{"formula": "4H-PbI2", "sg": "P63mc", "xc": "HSE06+D3", "calculated Eg (direct) [eV]": 2.82, "calculated SOC-corrected band gap [eV]": 1.93, "density ρ [g/cc]": 6.33, "E_compound − E_competing phases [meV per atom]": -672, "lab value": "PbI2 (P-3m1): density 6.16 g/cm³ (specific gravity); PbI2 (P63mc): band gap 2.44 eV (nanostructure, 27 nm, band-edge photoluminescence peak wavelength)"}
{"formula": "Hg2Pd3", "sg": "C2/m", "case": "constrained to the Hg2Ag3 lattice", "xc": "HSE06", "calculated band-gap energy [eV]": 0.0}
{"formula": "Ba2PF", "sg": "C2/m", "xc": "r²SCAN", "heat of formation [eV atom⁻¹]": -2.3}
{"formula": "FeCoAl2", "sg": "P4/mmm", "xc": "r²SCAN", "DOS at EF [per eV per atom]": 0.26}
{"formula": "Mg14ZnNiO16", "sg": "P4/mmm", "xc": "r2SCAN+U shifted to the HSE06 gap", "long-wavelength limit of the optical refractive index n∞": 1.72, "ion-clamped dielectric constant": 2.94, "n at 589 nm": 1.73, "Δn (long-wavelength limit)": 0.012, "optical birefringence at 589 nm": 0.013, "νd": 63}
{"formula": "Ce(HPO3)2", "sg": "P-3m1", "xc": "r2SCAN and r2SCAN+rVV10", "remark": "has imaginary modes", "ion-clamped dielectric constant": 3.58, "refractive index (RI)": 1.89, "birefringence δ": 0.249, "normal-incidence reflectivity from ε∞": 0.095, "electronic part of the polarisability (αel) [Å³ per formula unit]": 16.4, "largest ωLO among the polar modes [cm⁻¹]": 2495}
{"formula": "R-3m NaErS2(10-14) on P-4m2 Ga2AsP(001) [zincblende (100)]", "xc": "r2SCAN+rVV10 with HSE06 band edges", "remark": "4f levels left out", "band offset VBM(film) − VBM(substrate) [eV]": -1.97, "band offset CBM(film) − CBM(substrate) [eV]": -0.591}
{"formula": "cadmium diarsenide", "sg": "I4_122", "xc": "r2SCAN+rVV10", "per-axis rms displacement of Cd atoms from equilibrium at 298 K [Å]": 0.135, "per-axis rms displacement of As atoms from equilibrium at 298 K [Å]": 0.102}
{"formula": "NiPdGa2", "sg": "P2_1", "xc": "r²SCAN", "plasma energy [eV]": 3.79, "square root of the mean-square Fermi velocity [×10⁵ m/s]": 5.01, "ρ0λ product [×10⁻¹⁶ Ω m²]": 18.0, "smallest principal plasma frequency [eV]": 3.60, "maximum plasma energy ħω_p [eV]": 3.93, "resistivity–mean free path product along the best axis [×10⁻¹⁶ Ω m²]": 17.0}
{"formula": "BiScMoO6", "sg": "P-31c", "xc": "r²SCAN", "in-plane (ab) hole effective mass [mₑ]": 0.51, "effective mass of holes in the c direction [mₑ]": 0.65}
{"formula": "MgAg2Cu", "sg": "I4/mmm", "case": "biaxially strained by -1.2% in the (110) plane", "xc": "r2SCAN+SOC", "D(E) averaged from about 0.2 eV below to about 0.2 eV above EF [states/eV per atom]": 0.281, "⟨vF⟩ [10⁵ m/s]": 12.60, "strain energy per atom [meV per atom]": 1.980, "⟨σ∥⟩ (tension positive) [GPa]": -1.718}
{"formula": "YAlO2S", "sg": "P4mm", "case": "absolute temperature 300 K", "xc": "r²SCAN", "a-axis lattice thermal conductivity of a single 100 nm grain [W m⁻¹ K⁻¹]": 16, "lattice thermal conductivity κL of an individual 100 nm crystallite along the b axis [W m⁻¹ K⁻¹]": 16, "κL along c in a single 100 nm grain [W m⁻¹ K⁻¹]": 7.2}
{"formula": "MgNiPdZn", "sg": "I-4m2", "xc": "r²SCAN", "abs. cross section per particle volume (small sphere in water, 400–700 nm) [μm²/μm³]": 22, "abs. cross section per particle volume (small sphere in water, 700–1350 nm) [μm²/μm³]": 4.9}
{"formula": "PZT 50/50", "sg": "R3m", "case": "Co interstitial defect (Co_i), growth conditions giving the lowest defect formation energy", "xc": "r2SCAN with HSE06 band edges", "remark": "further charges may be stable", "E_form (EF at midgap) [eV]": 1.10}
{"formula": "Ca3MgZn8", "sg": "R3m", "xc": "r²SCAN", "DOS at EF [per eV per atom]": 0.40}
{"formula": "hcp cobalt", "sg": "P6_3/mmc", "case": "uniaxial [1-100] strain of +2%", "xc": "HSE06", "remark": "doubtful: it relaxed to a cell whose proportions differ from the given one's by over 8%", "total magnetic moment per atom [μB/atom]": 2.1, "lab value": "unstrained Co (P63/mmc): saturation moment per atom 1.73 μB (bulk value)"}